With r2SCAN+rVV10, we obtain for Ag2BrClF [C2/m] a volume of 21 A^3/atom.
Calculations on Ba2LaFeO6 [Fm-3m, cubic] with r2SCAN+U yield a volume of 15 A^3/atom.
With rVV10, we obtain for CSe2 [Cmce, orthorhombic] a volume of 28 A^3/atom.
With GGA-PBEsol, we obtain for Pd4Cu2InSn [Cmmm, orthorhombic] a volume of 15 A^3/atom.
Calculations on Ga2S3 [C2221, orthorhombic] with r2SCAN+rVV10 yield a volume of 21 A^3/atom. When Ga2S3 (Cc) is measured, the volume is 21.34 Å³/atom (294 K, diffraction).
Calculations on Sc5In4Ge [P4/mmm] (+3% biaxial strain in the (110) plane) with GGA-PBEsol yield a volume of 22 A^3/atom.
Calculations on SrMgAg [I4/mmm] with r²SCAN yield a volume of 29 A^3/atom.
Calculations on BaGaTeO6 [P-31c, trigonal] with r²SCAN yield a volume of 15 A^3/atom.